Calculated properties

| Compound | Symmetry | Case | Method | Remark | Result | measured |
|---|---|---|---|---|---|---|
| Pd2TeCl2 | C2/c | - | r²SCAN, of the electrons alone | - | refractive index 3.268; optical birefringence 1.047 | - |
| Y2BaS4 | Cmcm | - | r²SCAN | - | calculated density 4.05 g/cm^3; cohesive energy Ec 5.62 eV atom⁻¹ | Y2BaS4 (CaFe2O4 type, Pnma): density 4.1 g/cm³ (pycnometry) |
| BaLiF3 | Pm-3m | - | PET-OMat-S (machine-learned potential) | - | volume per atom 13.3 Å3/atom | - |
| Zn2PtNi | P4/mmm | - | PBEsol | - | e-ph-limited resistivity at 300 K, minimised over current direction 3.58 μΩ cm; resistivity anisotropy ρ_max/ρ_min 1.34; electron-phonon resistivity at 77 K in the Ziman approximation 0.77 μΩ cm; temperature coefficient of resistivity (TCR) due to electron-phonon scattering at 300 K 0.354 % per K; Drude relaxation time at 300 K 26.8 fs; PBEsol plasma energy 6.51 eV | - |
| PtSeTe | P3m1 | (11-20) surface plane, 9.8 Å thick film | PBE | - | electron work function 4.96 eV | - |
| cubic perovskite MgKF3 | - | - | r²SCAN+rVV10 | - | lowest zone-center optical phonon frequency 165 cm⁻¹; maximum phonon frequency ω_max at Γ (with NAC) 580 cm⁻¹ | - |
| In2Mg2Te5 | P1 | - | PBE | - | calculated density 4.64 g/cm^3; formation energy with respect to competing phases 16 meV/atom; cohesive energy Ec 2.75 eV atom⁻¹ | - |
| cubic AgRb2SbCl6 | - | - | HSE06 | - | calculated band gap Eg 2.10 eV | - |
| GePdSi | P4/nmm | - | MACE-MPA-0 (machine-learned potential) | - | lowest zone-centre optic mode frequency (negative when imaginary) -143.7 cm⁻¹ | - |
| AlGa2N3 | P-3m1 | P = 8 GPa | r²SCAN+rVV10 | doubtful | hole effective mass mh* harmonically averaged over directions 0.725 m₀ | - |
| CoS2 | Pa-3 | double counting: fixed, kelvin: 300 | PBEsol+DMFT at 300 K with a fixed double counting | - | DMFT magnetic-ion character of the band-edge states (lesser of the two edge values, 0 if there is no gap or a broad band defines it) 0.0 % | - |
| Hg3YBr6 | C2/m | - | r²SCAN+rVV10 | - | calculated density 6.15 g/cm^3; cohesive energy Ec 2.67 eV atom⁻¹ | - |
| RbCdPO4 | P63 | - | a hybrid's calculation of manganese's light (HSE06 ΔSCF on r²SCAN+U's structure, scaled to measurement) | - | Mn²⁺ emission energy 2.32 eV | - |
| IrCo5Ta2 | P4/mmm | - | r²SCAN | - | enthalpy of formation -0.19 eV atom⁻¹ | - |
| CdPbSSe | P3m1 | - | PBE | - | calculated direct band gap 1.574 eV | - |
| Cd2SrGe2 | I4/mmm | - | PBEsol | - | e-ph-limited resistivity at 300 K, minimised over current direction 35.74 μΩ cm; resistivity anisotropy ρ_max/ρ_min 1.59; electron-phonon resistivity at 77 K in the Ziman approximation 10.00 μΩ cm; temperature coefficient of resistivity (TCR) due to electron-phonon scattering at 300 K 0.34 % per K; Drude relaxation time at 300 K 5.2 fs; PBEsol plasma energy 4.47 eV | - |